Calculated properties

| Crystal | Symmetry | System | Functional | Remark | Result | experiment |
|---|---|---|---|---|---|---|
| Ca₂Pt₂Pd₂P₃ (1 0 0) surface | I4̄m2 | 8.2 Å thick film | GGA-PBEsol | - | electronic DOS in a window of about ±0.2 eV centered on the Fermi energy 0.495 states/eV per atom | - |
| Ru₇Co | Fm3̄m | - | optB88-vdW | - | electronic DOS in a window of about ±0.2 eV centered on the Fermi energy 1.060 states/eV per atom | - |
| Zr₂FeCo₂ | Immm | - | GGA-PBEsol | - | electronic DOS in a window of about ±0.2 eV centered on the Fermi energy 1.083 states/eV per atom; spin polarisation in the vicinity of the Fermi level -13.67 %; largest on-site spin moment 2.060 μ_B | - |
| VWSn | I4/mmm | - | HISS | - | electronic DOS in a window of about ±0.2 eV centered on the Fermi energy 0.551 states/eV per atom | - |
| AuGa | P2₁/m | - | GGA-PBEsol | - | electronic DOS in a window of about ±0.2 eV centered on the Fermi energy 0.271 states/eV per atom | - |
| CaIr₂SiPb | I4mm | - | LAK | - | electronic DOS in a window of about ±0.2 eV centered on the Fermi energy 0.273 states/eV per atom | - |
| Ge₃PbC₆ | R3m | - | rev-vdW-DF2 | - | electronic DOS in a window of about ±0.2 eV centered on the Fermi energy 0.114 states/eV per atom | - |
| Ru2AgGa4 | I4/mmm | - | BEEF-vdW | - | electronic DOS in a window of about ±0.2 eV centered on the Fermi energy 0.500 states/eV per atom | - |
| Co3Al4 | I4/mmm | +1.5% biaxial strain in the (001) plane | r²SCAN | - | electronic DOS in a window of about ±0.2 eV centered on the Fermi energy 0.258 states/eV per atom; spin polarisation in the vicinity of the Fermi level -4.74 %; largest on-site spin moment 1.557 μ_B | - |
| ZrIr₂Ga | P4/mmm | - | DFT-LDA | - | electronic DOS in a window of about ±0.2 eV centered on the Fermi energy 0.340 states/eV per atom | - |
| L12 Ni3Sn | Pm-3m | +1.6% uniaxial strain along [001] | HISS | - | electronic DOS in a window of about ±0.2 eV centered on the Fermi energy 0.295 states/eV per atom; mean carrier speed at the Fermi energy 3.298 10⁵ m/s; strain energy per atom 1.541 meV/atom; σ_uniaxial (tensile > 0) 2.718 GPa | - |
| CoAg | R-3m | -0.8% biaxial strain in the (0001) plane | r²SCAN | - | electronic DOS in a window of about ±0.2 eV centered on the Fermi energy 0.487 states/eV per atom; mean carrier speed at the Fermi energy 5.771 10⁵ m/s; spin polarisation in the vicinity of the Fermi level -48.28 %; largest on-site spin moment 2.051 μ_B; μ_orb of the most magnetic element 0.100 μ_B; strain energy per atom 1.991 meV/atom | - |
| Ti₄MoBi (1 0 0) surface | C2/m | 14.3 Å thick film | HSE | - | electronic DOS in a window of about ±0.2 eV centered on the Fermi energy 0.556 states/eV per atom | - |
| Hf₂AgCu | P4mm | - | HSE | - | electronic DOS in a window of about ±0.2 eV centered on the Fermi energy 0.459 states/eV per atom; mean carrier speed at the Fermi energy 5.148 10⁵ m/s; Voigt–Reuss–Hill shear modulus 56.93 GPa; E_Hill 147.9 GPa; c11 179.7 GPa; c12 87.73 GPa | - |
| Sc₂Fe₃Ir | R3̄m | ↑↑↓ spin order | LDA+SOC | - | electronic DOS in a window of about ±0.2 eV centered on the Fermi energy 1.309 states/eV per atom; largest on-site spin moment 1.321 μ_B; highest atom-resolved orbital moment mL in absolute value 0.066 μ_B; total energy with respect to the ferromagnetically initialised state 67.62 meV per Fe atom | - |
| BaPd₂Ga | Pmmn | - | r²SCAN | - | electronic DOS in a window of about ±0.2 eV centered on the Fermi energy 0.351 states/eV per atom | - |
| Zr₂PbC MAX phase (112̄0) surface | - | 8.4 Å thick film | HSE | - | electronic DOS in a window of about ±0.2 eV centered on the Fermi energy 0.396 states/eV per atom | - |
| MnAu₄Mg₃ | I4/mmm | - | r²SCAN | - | electronic DOS in a window of about ±0.2 eV centered on the Fermi energy 0.289 states/eV per atom; spin polarisation in the vicinity of the Fermi level -3.04 %; largest on-site spin moment 4.195 μ_B | - |
| Ti₄N | Cmmm | - | r²SCAN | - | electronic DOS in a window of about ±0.2 eV centered on the Fermi energy 0.581 states/eV per atom | - |
| MgCu₅ | Cmmm | in the MgNi₅ lattice | HSE | - | electronic DOS in a window of about ±0.2 eV centered on the Fermi energy 0.240 states/eV per atom | - |
| Hg₂SSe | I4₁/amd | - | revTPSS | - | electronic DOS in a window of about ±0.2 eV centered on the Fermi energy 0.481 states/eV per atom | - |
| ZrTiCu (1 1 0) surface | I4mm | 8.6 Å thick film | r2SCAN+SOC | - | electronic DOS in a window of about ±0.2 eV centered on the Fermi energy 1.303 states/eV per atom | - |
| Ni₂PtPd | P4/mmm | - | r2SCAN+SOC | - | electronic DOS in a window of about ±0.2 eV centered on the Fermi energy 1.184 states/eV per atom; largest on-site spin moment 0.886 μ_B; highest atom-resolved orbital moment mL in absolute value 0.119 μ_B | - |
| Mn₃PtPd₂ | P4/mmm | - | r²SCAN | not the ground state | electronic DOS in a window of about ±0.2 eV centered on the Fermi energy 0.261 states/eV per atom; spin polarisation in the vicinity of the Fermi level -16.63 %; largest on-site spin moment 4.009 μ_B | - |
| TaMoRh₈ | Cmmm | - | DFT-LDA | - | electronic DOS in a window of about ±0.2 eV centered on the Fermi energy 1.130 states/eV per atom | - |
| YNi2B2C | I4/mmm | +1.5% shear strain between [001] and [100] | DFT-LDA | - | electronic DOS in a window of about ±0.2 eV centered on the Fermi energy 0.455 states/eV per atom; strain energy per atom 0.486 meV/atom; shear stress component 1.007 GPa | - |
| Mn₃Pt | Pm3̄n | - | HSE | - | electronic DOS in a window of about ±0.2 eV centered on the Fermi energy 0.461 states/eV per atom; spin polarisation in the vicinity of the Fermi level -44.10 %; largest on-site spin moment 4.099 μ_B | Mn3Pt (phase not stated): ordered moment = 3 μB (for Mn, triangular structure, neutron diffraction) |
| UAsS (1 0 0) surface | I4/mmm | 3.8 Å thick film | GGA-PBEsol | - | electronic DOS in a window of about ±0.2 eV centered on the Fermi energy 2.168 states/eV per atom; spin polarisation in the vicinity of the Fermi level 84.82 %; largest on-site spin moment 1.726 μ_B | - |
| CsCl-type TiAu | - | under 5 GPa | DFT-LDA | - | electronic DOS in a window of about ±0.2 eV centered on the Fermi energy 1.630 states/eV per atom; mean carrier speed at the Fermi energy 2.857 10⁵ m/s; largest on-site spin moment 0.000 μ_B | TiAu (orthorhombic Pmma) at ambient pressure: ordered moment = 0.15 μB (for Ti, neutron diffraction) |
| TiW₂ (0 0 1) surface | I4/mmm | 19.0 Å thick film | r2SCAN+SOC | - | electronic DOS in a window of about ±0.2 eV centered on the Fermi energy 1.050 states/eV per atom | - |
| LaNi2Zn5 | Immm | (010) surface, 7.2 Å film | r²SCAN | - | electronic DOS in a window of about ±0.2 eV centered on the Fermi energy 0.531 states/eV per atom | - |
| ScHfAg | - | (001) surface slab, ~12 Å thick ({001} of the parent tetragonal lattice), outermost Sc replaced by Y | SOGGA | - | electronic DOS in a window of about ±0.2 eV centered on the Fermi energy 1.384 states/eV per atom | - |